hexagonal Ta$_2$Mn$_3$Au (P6$_3$/mmc) / MACE-MPA-0 (machine-learned potential) / shear modulus (Hill average): 49.21 GPa / Young's modulus (Hill average): 137.2 GPa / elastic constant C11: 311.4 GPa / elastic constant C12: 229.4 GPa / elastic constant C13: 153.4 GPa / elastic constant C33: 280.2 GPa
PtCu₂Er₂Ba₃O₁₀ (C2/m), (100) surface plane, ErO₂ termination above O, from the bulk band edges / r2SCAN meta-GGA (remark: 4f levels left out) / surface ionization energy: 3.5 eV
Sr3Ce2UAs6 (C2/m) / r2SCAN+rVV10 (remark: One compound that might be among its lowest competing phases, Ce5UAs6 (from Alexandria, space group C2/m, with 12 atoms in its primitive cell), went uncalculated, so the energy above the hull may be too low) / energy above hull: 0.0 meV/atom
cubic ScAuIn (F$\bar{4}$3m) / DFT-LDA / energy of formation: -0.6 eV per atom
R-3m CaCN2(01-12) on Fd-3m Ca2Ta2O7(110) / r2SCAN+rVV10 with HSE06 band edges / valence offset (film less substrate): 0.615 eV / conduction offset (film less substrate): 1.76 eV
Fe2Al2Si3 (P-1) / r2SCAN meta-GGA / volume: 14 Å³ per atom
IrAsS4 (C2/m), electrons / r2SCAN+SOC (remark: The undoped crystal's own electrons and holes change the coefficient by 10 μV/K or more up to 10¹⁹ per cm³ at 600 K and up to 10¹⁹ at 900 K, and the second set's often at heavier doping and lower temperature too. Those values hang on the gap, and on giving electrons and holes the same relaxation time. r2SCAN usually makes a gap too narrow. HSE06 gives these bands a gap of 0.91 eV) / Seebeck coefficient at 600 K (doping 1e+18 per cm³): -201 μV/K / Seebeck coefficient at 600 K (doping 1e+19 per cm³): -234 μV/K / Seebeck coefficient at 600 K (doping 1e+20 per cm³): -104 μV/K / Seebeck coefficient at 600 K (doping 1e+21 per cm³): -62 μV/K
CsKBrI (R3m) / DD-r2SCANH / theoretical band gap: 6.6 eV